DFT (r2SCAN) predicts that Ni8ZnSi2 (C2/m) has a mean atomic volume of 10.8 Å^3/atom. AM05 predicts that Li3PS4 (I-43m) has a mean atomic volume of 17.5 Å^3/atom. DFT (r2SCAN) predicts that AlB2-type titanium diboride has a mean atomic volume of 8.5 Å^3/atom. In experiments on it, the volume is 8.55 Å³/atom (diffraction). DFT (r2SCAN) gives Sr3Al3Ge2SbO14 (P321) a mean atomic volume of 13.1 Å^3/atom. r2SCAN+rVV10 predicts that Ba2AgTe4 (P-4m2) has a mean atomic volume of 34.0 Å^3/atom. vdW-DF-cx predicts that PbSrBiSbO6 (F-43m) has a mean atomic volume of 15.7 Å^3/atom. DFT (r2SCAN) predicts that ordered Fe$_3$Sn$_{0.5}$Si$_{0.5}$ (P4/mmm) (no spin) (remark: doubtful: it relaxed to a cell whose proportions differ from the given one's by over 8%) has a mean atomic volume of 11.5 Å^3/atom. DFT (PBEsol) predicts that CrGaB2O6 (R-3) has a mean atomic volume of 8.6 Å^3/atom. MS-PBEl gives CaMgRh$_2$N$_2$ (calcium magnesium rhodium nitride) (Fmmm) a mean atomic volume of 14.7 Å^3/atom. r2SCAN+SOC predicts that intermetallic CaIn$_2$GaAl (I$\bar{4}$m2) has a mean atomic volume of 24.3 Å^3/atom. DFT (PBEsol) gives KGaTe$_2$ (potassium gallium telluride) (Cccm) a mean atomic volume of 34.8 Å^3/atom. DFT (PBEsol) gives intermetallic HfIr$_8$ (I4/mmm) a mean atomic volume of 14.6 Å^3/atom.